PbBiFeTiO6 in Imm2 / r2SCAN+U / maximum sphere-projected spin moment 3.76 μB
K2InVBr6 in P-1 / r2SCAN+U+rVV10 / maximum sphere-projected spin moment 1.96 μB
MnCo4Al5 in P4/mmm / r2SCAN meta-GGA / maximum sphere-projected spin moment 2.74 μB
LiMgMoF6 in P-31c / r2SCAN+U / maximum sphere-projected spin moment 1.76 μB
Ba3TiMo2O9 in C2 / r2SCAN+U / maximum sphere-projected spin moment 1.04 μB / ΔE (lowest non-altermagnetic order minus lowest altermagnetic order) -62 meV per magnetic atom
HfMnRuRh in F-43m / r2SCAN meta-GGA / maximum sphere-projected spin moment 3.98 μB
LuCoH3 in Cmcm / r2SCAN meta-GGA / maximum sphere-projected spin moment 0.98 μB
spinel tricobalt tetraselenide in Fd-3m / r2SCAN meta-GGA / maximum sphere-projected spin moment 2.04 μB
KNaEuNbO5 in P4/nmm / r2SCAN meta-GGA / maximum sphere-projected spin moment 6.03 μB
Na5Ce3Te8 in R-3m / r2SCAN+rVV10 / maximum sphere-projected spin moment 0.66 μB
Gd2NF3 in Ibam / r2SCAN meta-GGA / maximum sphere-projected spin moment 6.83 μB / ΔE (lowest non-altermagnetic order minus lowest altermagnetic order) -1.4 meV per magnetic atom
Ti4CoN2 in Cmcm / r2SCAN meta-GGA / maximum sphere-projected spin moment 0.73 μB
vanadium(III) oxychloride (VOCl) in Pmmn / r2SCAN+U+rVV10 / maximum sphere-projected spin moment 1.51 μB; vs measured: ordered moment 1.3 μB (for V, 2 K, neutron powder diffraction)
Cs3W2Cl9 in P6_3/mmc / r2SCAN+U+rVV10 / maximum sphere-projected spin moment 1.78 μB / ΔE (lowest non-altermagnetic order minus lowest altermagnetic order) -2.1 meV per magnetic atom
AuGeTeO6 in C2/c / r2SCAN meta-GGA / maximum sphere-projected spin moment 0.49 μB / ΔE (lowest non-altermagnetic order minus lowest altermagnetic order) -3.3 meV per magnetic atom
CuICl2 in P-1 / r2SCAN+rVV10 / maximum sphere-projected spin moment 0.56 μB
Mg6NiCrO8 in P4/mmm / r2SCAN+U / maximum sphere-projected spin moment 3.11 μB
FrUCl6 in R-3m / r2SCAN+U / maximum sphere-projected spin moment 1.11 μB
V4P3 in C2/m / r2SCAN meta-GGA / maximum sphere-projected spin moment 1.25 μB
CaFe2Ge3 in Cmcm / r2SCAN meta-GGA / maximum sphere-projected spin moment 2.28 μB / ΔE (lowest non-altermagnetic order minus lowest altermagnetic order) -287 meV per magnetic atom
AlTi4Te8 in F-43m / r2SCAN+rVV10 / maximum sphere-projected spin moment 0.77 μB / ΔE (lowest non-altermagnetic order minus lowest altermagnetic order) -46 meV per magnetic atom
Hf2FeP2 in P6_3/mmc / r2SCAN meta-GGA / maximum sphere-projected spin moment 1.27 μB
Ac2MnSnS6 in P2_1/c / r2SCAN meta-GGA / maximum sphere-projected spin moment 4.21 μB / average spin splitting in the highest 1 eV of occupied states 0.023 eV / average spin splitting within 1 eV above the conduction band minimum 0.027 eV / ΔE (lowest non-altermagnetic order minus lowest altermagnetic order) 8.2 meV per magnetic atom
CrRh2Se4 in C2/m / r2SCAN meta-GGA / maximum sphere-projected spin moment 3.29 μB